Calculated properties

Q: What does GGA-PBE give for BaSrHfTiO$_6$ (F$\bar{4}$3m)?
A: The mean electronic dielectric constant ε$_∞$ is 5.340.

Task: estimate the DFT-LDA result for Cs3Br2Cl (P-3m1).
Answer: mean electronic dielectric constant ε$_∞$ 3.315, isotropically averaged refractive index n(λ → ∞) 1.821 and birefringence n$_∥$ − n$_⊥$ relative to the optic axis 0.000

Q: What does GGA-PBEsol give for rutile TiO$_2$ (-1% uniaxial strain parallel to [100])?
A: The mean electronic dielectric constant ε$_∞$ is 7.968 and the isotropically averaged refractive index n(λ → ∞) is 2.823.
Experimentally, unstrained TiO2 (P42/mnm) has an electronic permittivity of 6.34 (average over crystal directions). Experimentally, unstrained TiO2 (rutile, P42/mnm) has a refractive index of 2.71 (at 500 nm).

Q: What does GGA-PBEsol give for ordered ZnS$_{0.5}$Se$_{0.5}$ (P$\bar{4}$m2) ((001) in-plane biaxial strain of +4.5%) (remark: doubtful)?
A: The mean electronic dielectric constant ε$_∞$ is 6.915 and the isotropically averaged refractive index n(λ → ∞) is 2.630.

Q: What does GGA-PBEsol give for Rb$_4$IF$_3$ (Pm$\bar{3}$m)?
A: The mean electronic dielectric constant ε$_∞$ is 2.247, the isotropically averaged refractive index n(λ → ∞) is 1.499 and the birefringence n$_∥$ − n$_⊥$ relative to the optic axis is 0.000.

Q: What does GGA-PBEsol give for InAl$_2$PAs$_2$ (I$\bar{4}$m2) (remark: doubtful)?
A: The mean electronic dielectric constant ε$_∞$ is 10.49, the average κ$_L$ at room temperature is 17.04 W/mK, the lattice thermal conductivity perpendicular to the c axis at room temperature is 20.16 W/mK, the average lattice thermal conductivity of the isotopically pure crystal at room temperature is 17.06 W/mK and the isotropically averaged refractive index n(λ → ∞) is 3.238.

Task: estimate the GGA-PBEsol result for ordered Mg$_{0.2}$Zn$_{0.8}$O (Imm2) (remark: doubtful).
Answer: mean electronic dielectric constant ε$_∞$ 4.660 and isotropically averaged refractive index n(λ → ∞) 2.159

Q: What does GGA-PBEsol give for ordered Hf$_{0.25}$Ti$_{0.75}$O$_2$ (C222)?
A: The mean electronic dielectric constant ε$_∞$ is 5.988 and the isotropically averaged refractive index n(λ → ∞) is 2.447.

Task: estimate the GGA-PBE result for ordered NaI$_{0.75}$Cl$_{0.25}$ (Pm$\bar{3}$m).
Answer: mean electronic dielectric constant ε$_∞$ 3.107, isotropically averaged refractive index n(λ → ∞) 1.763 and birefringence n$_∥$ − n$_⊥$ relative to the optic axis 0.000

Task: estimate the GGA-PBEsol result for In3BP4 (P-43m) (remark: doubtful).
Answer: mean electronic dielectric constant ε$_∞$ 13.32, average κ$_L$ at room temperature 20.28 W/mK, average lattice thermal conductivity of the isotopically pure crystal at room temperature 20.44 W/mK and isotropically averaged refractive index n(λ → ∞) 3.650

Q: What does GGA-PBE give for InPbI3 (Cmcm)?
A: The mean electronic dielectric constant ε$_∞$ is 6.720 and the isotropically averaged refractive index n(λ → ∞) is 2.592.

Q: What does GGA-PBEsol give for Sr3PbTe4 (Pm-3m)?
A: The mean electronic dielectric constant ε$_∞$ is 9.208, the isotropically averaged refractive index n(λ → ∞) is 3.034 and the birefringence n$_∥$ − n$_⊥$ relative to the optic axis is 0.000.

Task: estimate the GGA-PBEsol result for zinc blende BN.
Answer: mean electronic dielectric constant ε$_∞$ 4.565, isotropically averaged refractive index n(λ → ∞) 2.137 and birefringence n$_∥$ − n$_⊥$ relative to the optic axis 0.000
In the lab, it shows an electronic permittivity of 4.5 (cubic, 300 K) and a refractive index of 2.1 (300 K, infrared). In the lab, BN (hexagonal layered (hBN), P63/mmc) shows a size of the birefringence of 0.9 (single crystal, at 250 nm, optically negative, imaging spectroscopic ellipsometry).

Task: estimate the GGA-PBEsol result for ZrSiC$_2$ (P3m1) (remark: doubtful).
Answer: mean electronic dielectric constant ε$_∞$ 14.84 and isotropically averaged refractive index n(λ → ∞) 3.852

Q: What does GGA-PBE give for cesium potassium selenide (CsKSe$_3$) (Cmc2$_1$) (remark: doubtful)?
A: The mean electronic dielectric constant ε$_∞$ is 5.274 and the isotropically averaged refractive index n(λ → ∞) is 2.297.

Task: estimate the GGA-PBE result for ordered Sn$_{0.5}$Ge$_{0.5}$O$_2$ (I4$_1$md) (remark: doubtful).
Answer: mean electronic dielectric constant ε$_∞$ 4.807 and isotropically averaged refractive index n(λ → ∞) 2.192

Q: What does GGA-PBEsol give for ordered Li$_2$Se$_{0.25}$S$_{0.75}$ (Pm$\bar{3}$m)?
A: The mean electronic dielectric constant ε$_∞$ is 4.083, the average κ$_L$ at room temperature is 7.488 W/mK, the average lattice thermal conductivity of the isotopically pure crystal at room temperature is 7.820 W/mK, the isotropically averaged refractive index n(λ → ∞) is 2.021 and the birefringence n$_∥$ − n$_⊥$ relative to the optic axis is 0.000.

Q: What does GGA-PBEsol give for ordered Hf$_{0.75}$Zr$_{0.25}$O$_2$ (P$\bar{4}$2m) ((001) in-plane biaxial strain of +1%)?
A: The mean electronic dielectric constant ε$_∞$ is 5.263, the isotropically averaged refractive index n(λ → ∞) is 2.294 and the birefringence n$_∥$ − n$_⊥$ relative to the optic axis is -0.131.

Q: What does GGA-PBEsol give for rubidium silver bromide (Rb$_3$AgBr$_4$) (Pm$\bar{3}$m)?
A: The mean electronic dielectric constant ε$_∞$ is 3.392, the isotropically averaged refractive index n(λ → ∞) is 1.842 and the birefringence n$_∥$ − n$_⊥$ relative to the optic axis is 0.000.

Task: estimate the GGA-PBEsol result for calcium lead selenide (Ca$_3$PbSe$_4$) (Pm$\bar{3}$m) (remark: doubtful).
Answer: mean electronic dielectric constant ε$_∞$ 10.18 and isotropically averaged refractive index n(λ → ∞) 3.191

Q: What does GGA-PBE give for barium strontium titanium oxide (BaSrTi$_2$O$_6$) (Amm2)?
A: The mean electronic dielectric constant ε$_∞$ is 5.888 and the isotropically averaged refractive index n(λ → ∞) is 2.426.
As measured, Ba0.5Sr0.5TiO3 (alloy, Pm-3m) has an electronic permittivity of 5.48 (298 K, square of refractive index, film deposited at 50% OMR, refractive index squared) and a refractive index of 2.45 (film, at 470 nm, 298 K).

Task: estimate the GGA-PBE result for periclase (MgO) ((111) in-plane biaxial strain of +1.5%).
Answer: mean electronic dielectric constant ε$_∞$ 3.275, isotropically averaged refractive index n(λ → ∞) 1.810 and birefringence n$_∥$ − n$_⊥$ relative to the optic axis -0.009
As measured, unstrained MgO (Fm-3m) has an electronic permittivity of 2.945 and a refractive index of 1.74 (at 589 nm).

Task: estimate the GGA-PBEsol result for rock salt PbTe (Fm$\bar{3}$m) ((001) in-plane biaxial strain of +0.5%) (remark: doubtful).
Answer: mean electronic dielectric constant ε$_∞$ 29.82 and isotropically averaged refractive index n(λ → ∞) 5.460
As measured, unstrained PbTe (Fm-3m) has an electronic permittivity of 31.8 and a refractive index of 5.7 (infrared).

Q: What does GGA-PBEsol give for ordered AlSb$_{0.75}$As$_{0.25}$ (P$\bar{4}$3m) (remark: doubtful)?
A: The mean electronic dielectric constant ε$_∞$ is 11.69 and the isotropically averaged refractive index n(λ → ∞) is 3.418.